Computed values

According to r2SCAN meta-GGA, InTi4Zr (space group Cmmm) has an In 5p orbital occupancy per atom of 2.7 and an In 5p-band center vs. E_F (occupied states) of -2.38 eV.
According to r2SCAN meta-GGA, Y3BO3S3 (space group P-1) has a specific heat c_v at 298 K of 0.463 kJ/(kg K).
According to r2SCANh, cubanite (CuFe2S3) (space group Pnma) has a B_0 of 69 GPa. In the lab, it shows a bulk modulus of 64 GPa (orthorhombic cubanite, powder, 300 K, XRD volume compression).
At the r2SCAN meta-GGA level, Sr2PtZnN (space group P21/m) shows a CIELAB lightness of 66, an a* (CIELAB colour) of -1, a b* value of 0.00 and a C* value in CIELAB color space of 1.
At the r2SCAN meta-GGA level, Pt2PdNi9 (space group P4/mmm) shows an on-site magnetic moment m_Pd of 0.29 Bohr magnetons and an on-site magnetic moment m_Pt of 0.37 Bohr magnetons.
At the r2SCAN+U level, α-KMo2O13P3 shows an abs(C_Q) for Mo of 4.61 MHz and a highest ν_NQR(Mo) of 1.38 MHz.
According to r2SCAN meta-GGA, Al3Cu2CoZr2Hf (space group Amm2) has a B_0 of 141 GPa.
According to r2SCAN meta-GGA, Nd3Ni6Si2 (space group Im-3m) has an unscreened intraband plasma energy of 1.47 eV, a ħω of the lowest plasmon of 14.77 eV, a quasi-static Q_LSPR (−ε_1/ε_2) at 633 nm of 0.53, a solar absorptance α_s (opaque) of 39 %, a fraction of daylight transmitted by a 10-nm-thick film of 26 % and an avg. Im ε_inter for λ from 800 to 2500 nm of 45.
At the r2SCAN meta-GGA level, Sn6SiO8 (space group F-43m) shows a shear modulus of 21.8 GPa, an E of 55.9 GPa, a Poisson ratio of 0.28, a crystal density of 5.19 g cm⁻³, a bulk modulus (K) of 42.4 GPa and a universal anisotropic index of 0.62.
At the r2SCAN meta-GGA level, IrCo2NiSe8 (space group P2/m) shows a worst-axis resistivity scaling figure of merit ρ_0 × λ of 70.5 ×10⁻¹⁶ Ω m² and a spin polarisation of the current of 66 %.
According to DFT (PBEsol), Y3NiIn5 (space group P-62m) has an elastic constant C33 of 115.6 GPa, an elastic constant C44 of 67.52 GPa, an isotropic Poisson ratio (VRH) of 0.239, a polycrystalline P-wave velocity of 4.400 km/s, a polycrystalline transverse sound velocity of 2.576 km/s and a Debye temperature from elastic wave velocities of 300.2 K.
According to r2SCAN+rVV10, RhSrSb2 (space group Cmcm) has a DOS at the Fermi level of 0.50 per eV per atom.
At the r2SCAN meta-GGA level, Rb3B6O10Br (space group R3m) shows a Br 4p orbital occupancy per atom of 5.8 and an occupied Br 4p band centre relative to the VBM of -0.18 eV.
According to r2SCAN shifted to the HSE06 gap with spin–orbit coupling, UCs2S2Cl4 (space group C2/m) has a static refractive index n(0) of 1.95, a high-frequency dielectric constant of 3.80, a n at 589 nm of 2.05, an optical birefringence (λ → ∞) of 0.293, a birefringence at 589 nm of 0.360 and an absorption threshold for vertical transitions at α = 1 μm⁻¹ of 2.57 eV.
According to HSE06+D3, SnHf2S5Se (space group P3m1) ((0001) in-plane biaxial strain of +3%) has a relative change in the (0001) interplanar spacing of -1.520 %.
At the r2SCAN+rVV10 and r2SCAN level, As2P (space group Cm) (remark: signs depend on the cell's orientation) shows a piezoelectric constant d31 of 1.5 pC/N, a piezoelectric constant d32 of -2.0 pC/N, a piezoelectric constant d33 of 3.2 pC/N and a piezoelectric constant d35 of -3.0 pC/N.